Simulation summary

We ran hybrid DFT (HSE06) on the Ba3In2O6(103) surface (space group I4/mmm) (outermost layer Ba, subsurface 2 O, from the bulk band edges) and found that its surface ionization energy is 3.81 eV. When Ba5Ga2Al3Pb (space group P-6m2) is calculated with DFT (r2SCAN), the absorption cross section per unit volume of a small sphere in water from 400 to 700 nm is 14 μm²/μm³ and the absorption cross section per unit volume of a small sphere in water from 700 to 1350 nm is 4.5 μm²/μm³. We ran PET-OMAD-S (machine-learned potential) on KPt2Se3 (space group R-3m) and found that its average volume per atom is 25.4 A^3/atom. We ran DFT (r2SCAN) on CaY2SnO6 (space group R3) and found that its largest linear electro-optic coefficient is 1.12 pm/V, its maximum electro-optic figure of merit n³r is 8.38 pm/V and its maximum electro-optic figure of merit n³r/ε (ε along the field) is 0.65 pm/V. We ran hybrid DFT (HSE06) on LiUO2(BO3) (space group P21/c) and found that its computed energy gap is 3.95 eV. When NbRh5In4 (space group P4/mmm) is calculated with DFT (r2SCAN), the reflectivity for light of wavelength 450 nm is 47 %, the reflectivity for light of wavelength 550 nm is 51 %, the reflectivity for light of wavelength 633 nm is 51 % and the reflectivity for light of wavelength 650 nm is 52 %. When Pd4Cu3Sb (space group Pmma) is calculated with DFT (r2SCAN), the ⟨q_Bader⟩(Pd) is -0.32 e, the ⟨q_Bader⟩(Cu) is 0.22 e and the ⟨q_Bader⟩(Sb) is 0.60 e. We ran hybrid DFT (HSE06) on a neutral S monovacancy (V_S) (site 1 of 3) in Pb8S5Se3 (space group P-1) (32 atoms per supercell, pure elements as reference) (remark: doubtful: it includes the strain energy of another functional's geometry) and found that its defect formation enthalpy ΔH_f is 2.39 eV. When a neutral Ni monovacancy (V_Ni) (site 3 of 3) in Ni3Cu (space group I4/mmm) (32-site supercell, μ_Ni at the Ni-rich limit) is calculated with DFT-PBEsol, the defect formation enthalpy ΔH_f is 1.62 eV. When LaRh2Al2 (space group I4/mmm) is calculated with DFT (r2SCAN), the shear modulus is 40.2 GPa, the E-modulus is 108 GPa, the Poisson ratio is 0.34, the mass density is 6.99 g cm⁻³, the bulk modulus of elasticity is 116 GPa and the A_U is 0.14. We ran DFT (r2SCAN) on Sc4OsCl4 (space group C2/c) and found that its elastic stiffness constant C46 is -1.9 GPa. We ran DFT (r2SCAN) on YCu4Al (space group Cmmm) (remark: metallic, and in good metals electrons carry most of the heat) and found that its κ_e (Wiedemann–Franz, 300 K) is 69 W/m-K, its Pugh's ratio B/G is 2.13, its speed of longitudinal sound waves is 5.31 km s⁻¹, its speed of sound (transverse waves) is 2.85 km s⁻¹, its v_m is 3.19 km s⁻¹, its Debye temperature θ_D is 384 K and its minimum lattice thermal conductivity κ_min is 1.0 W/m-K. When the IrRhCoAl3(110) surface (space group P4mm) (6.2-Å-thick slab) is calculated with DFT-PBEsol, the average DOS within approximately ±0.2 eV of the Fermi level is 0.612 states/eV per atom, the spin polarization around the Fermi energy is -12.84 % and the maximum site-projected spin moment is 0.320 μB. We ran DFT (r2SCAN) on Mg2RhAu5 (space group Pbam) and found that its ρλ along the worst axis is 28.7 ×10⁻¹⁶ Ω m². We ran DFT (r2SCAN) on In3GaAs2Sb2 (space group Amm2) (biaxially strained by +1% in the (010) plane) and found that its unit-cell edge length a is 4.438 angstrom, its b is 8.779 angstrom, its lattice parameter c is 12.60 angstrom, its mass density is 5.461 g cm⁻³, its average nearest-neighbor distance is 2.645 angstrom and its distance from indium to the closest atom in its first coordination shell is 2.653 angstrom. We ran r2SCAN+rVV10 on RbSnGeTe3 (space group Cmcm) and found that its avg. Im ε_inter for λ from 800 to 2500 nm is 4.9. When CoAl2 (space group Fd-3m) is calculated with DFT (r2SCAN), the elastic stiffness constant C11 is 283 GPa, the elastic stiffness constant C12 is 74.4 GPa and the elastic stiffness constant C44 is 71.5 GPa. When CrRh5P (space group P4/mmm) is calculated with DFT (r2SCAN), the largest sphere-integrated spin magnetisation is 2.49 μB. When a-SiO2–ZrO2–Al2O3 (74.6 mol% SiO2, 17.3 mol% ZrO2, 8.1 mol% Al2O3) is calculated with r2SCAN+rVV10 (remark: a learned potential made the glass), the ρ is 2.84 g cm⁻³. When Mo2V2STe7 (space group P3m1) (-0.5% uniaxial deformation along [0001]) is calculated with rev-vdW-DF2, the average volume per atom is 24.1 A^3/atom. When MgZnO2 (space group P63mc) is calculated with rSCAN, the computed minimum direct band gap is 2.252 eV. When MgZnO2 (alloy, P63mc) is measured, the band gap is 4.5 eV (film). When K3Y2UTe6 (space group C2/m) is calculated with r2SCAN+rVV10, the ΔE_f is -1.52 eV/atom. When an As substitutional on O (As_O) in AgNCO (space group P21/m) (substituted fraction x = 1/8) is calculated with DFT (LDA), the total magnetic moment per cell is 0.901 μB and the maximum site-projected spin moment is 0.342 μB. We ran DFT (r2SCAN) on bismuth zinc titanate (Bi2ZnTiO6) (space group P4mm) and found that its m_n* parallel to the (001) plane is 0.37 m₀ and its electron effective mass along c is 0.47 m₀. When AgAu2Sn4 (space group R-3m) is calculated with DFT (r2SCAN) (remark: metallic, and in good metals electrons carry most of the heat), the Pugh's ratio B/G is 4.50, the speed of longitudinal sound waves is 3.17 km s⁻¹, the speed of sound (transverse waves) is 1.31 km s⁻¹, the v_m is 1.48 km s⁻¹, the Debye temperature θ_D is 153 K and the minimum lattice thermal conductivity κ_min is 0.39 W/m-K. When bromosilane (SiH3Br) (space group Cmc21) (4 GPa) is calculated with PBEsol+D3, the lowest zone-center optical phonon frequency (negative if imaginary) is -107.5 cm-1. We ran hybrid DFT (HSE06) on black dioptase (CuSiO3) (space group R-3) and found that its maximum magnitude of the atomic-sphere moment μ(Cu) is 0.75 μB. We ran r2SCAN+rVV10 on Hf3O5(O2) (space group Immm) and found that its mass density is 9.90 g cm⁻³, its signed distance to the hull of all other phases (positive above) is 337 meV atom⁻¹ and its cohesion energy is 7.15 eV/atom. We ran DFT (r2SCAN) on Lu2InSi2 (space group Pbam) and found that its mass density is 8.45 g cm⁻³, its cohesion energy is 4.72 eV/atom and its electronic density of states at the Fermi level N(E_F) is 0.30 per eV per atom. We ran DFT (r2SCAN) on MnIrCoSn (space group F-43m) (+1% uniaxial deformation along [110]) and found that its average DOS within approximately ±0.2 eV of the Fermi level is 0.275 states/eV per atom, its mean carrier speed at the Fermi energy is 6.466 10⁵ m/s, its spin polarization around the Fermi energy is 58.12 % and its maximum site-projected spin moment is 3.655 μB. When InGa4P2Sb3 (space group I-4m2) is calculated with DFT (LDA) (remark: doubtful: it includes the strain energy of another functional's geometry), the ΔE_f is -0.16 eV/atom. We ran r2SCAN+rVV10 on FeVSe2 (space group P21/c) and found that its electron effective mass along c is 0.58 m₀ and its electron effective mass along b is 2.2 m₀.